Calculated properties

Cd3Zn3SeTe5 (P1) was studied in r²SCAN, where its calculated largest gap near EF equals 0.799 eV and its calculated ε(lowest unoccupied) − ε(highest occupied) equals 0.799 eV.

As measured, undoped CuGaS2 (chalcopyrite, I-42d) has a band gap of 2.4 eV (direct). Se incorporated on the Ga sublattice in chalcopyrite CuGaS2 (Se doping level: 25%) was studied in r²SCAN, where its calculated largest gap near EF equals 0.801 eV and its calculated ε(lowest unoccupied) − ε(highest occupied) equals 0.000 eV.

Hf substituting for Ti in ilmenite NiTiO3 (R-3) (1 in 8) was studied in DD-r2SCANH (remark: not the ground state), where its calculated largest gap near EF equals 3.639 eV, its calculated ε(lowest unoccupied) − ε(highest occupied) equals 3.639 eV, its net spin magnetization integrated over the cell equals 16 μ_B and its highest spin moment of any atom equals 1.724 μ_B.

Ga incorporated on the Te sublattice in Cs2TeO3 (P3, trigonal) (substituted fraction x = 1/6) was studied in DD-r2SCANH (remark: doubtful), where its calculated largest gap near EF equals 3.233 eV.

The neutral N vacancy (site 7 of 8) in ordered Sc0.5In0.125Ga0.375N (P3m1, trigonal) (periodic cell with 48 atoms) was studied in DD-r2SCANH (remark: doubtful: the k-mesh, or the interpolation on it, may be too coarse), where its calculated largest gap near EF equals 1.561 eV, its net spin magnetization integrated over the cell equals 0.500 μ_B and its highest spin moment of any atom equals 0.052 μ_B.

Experiment gives MnBi2Te4 (R-3m) a band gap of 0.17 eV (single crystal, 30 K, infrared interband onset) and an ordered moment of 4.04 μB (for Mn, 10 K, neutron powder diffraction). MnBi2Te4 (P-1, triclinic) was studied in HSE (remark: not the ground state), where its calculated largest gap near EF equals 1.086 eV, its calculated ε(lowest unoccupied) − ε(highest occupied) equals 1.086 eV and its highest spin moment of any atom equals 4.646 μ_B.

Within PBEsol+D3(BJ), Mg2Cd3S5 (Imm2) is found to have a calculated largest gap near EF of 1.557 eV and a calculated ε(lowest unoccupied) − ε(highest occupied) of 1.557 eV.

Within HSEsol, Zn incorporated on the Cd sublattice in Cd2GeAs4 (Pnma, orthorhombic) (substituted fraction x = 1/8) is found to have a calculated largest gap near EF of 0.661 eV and a calculated ε(lowest unoccupied) − ε(highest occupied) of 0.661 eV.

Within r²SCAN, RbPt2S3 (R-3m, rhombohedral) is found to have a calculated largest gap near EF of 1.448 eV and a calculated ε(lowest unoccupied) − ε(highest occupied) of 1.448 eV.

Within HISS, the neutral Cd vacancy (next to 3 S and 1 Se) in CdZn2S2Se (Cm, monoclinic) (periodic cell with 36 atoms) (remark: doubtful: the moment doesn't fit the electron count, so bands are partly filled on this k-mesh) is found to have a calculated largest gap near EF of 2.163 eV, a calculated ε(lowest unoccupied) − ε(highest occupied) of 0.000 eV, a net spin magnetization integrated over the cell of 1 μ_B and a highest spin moment of any atom of 0.235 μ_B.

ordered Ba0.5Sr0.5Ga2O4 (Imm2, orthorhombic) was studied in GW (G0W0 from r2SCAN), where its calculated largest gap near EF equals 5.429 eV and its calculated ε(lowest unoccupied) − ε(highest occupied) equals 5.429 eV.

Experiment gives NiTa2O6 (P42/mnm) an ordered moment of 1.6 μB (for Ni, 1.5 K, neutron powder diffraction). Within HISS, trirutile-type NiTa2O6 is found to have a calculated largest gap near EF of 5.160 eV, a calculated ε(lowest unoccupied) − ε(highest occupied) of 5.160 eV and a highest spin moment of any atom of 1.781 μ_B.

When undoped CdP2 (phase not stated) is measured, the band gap is 1.93 eV (approximate). Ni incorporated on the Cd sublattice in orthorhombic CdP2 (substituted fraction x = 1/8) was studied in HSE, where its calculated largest gap near EF equals 0.889 eV and its calculated ε(lowest unoccupied) − ε(highest occupied) equals 0.733 eV.

Within HSE, a neutral Br antisite on the Pd site in K5PdO2Br (P4/mmm, tetragonal) (periodic cell with 36 atoms) is found to have a calculated largest gap near EF of 1.313 eV, a calculated ε(lowest unoccupied) − ε(highest occupied) of 0.000 eV, a net spin magnetization integrated over the cell of 1 μ_B and a highest spin moment of any atom of 0.022 μ_B.

A neutral Au-on-Ag antisite (6-fold site) in Ag3AuS2 (C2/c) (24-atom cell) was studied in PBEsol0, where its calculated largest gap near EF equals 2.104 eV and its calculated ε(lowest unoccupied) − ε(highest occupied) equals 2.104 eV.

In2AlN3 (R3) was studied in DD-RSH-CAM, where its calculated largest gap near EF equals 1.929 eV and its calculated ε(lowest unoccupied) − ε(highest occupied) equals 1.929 eV.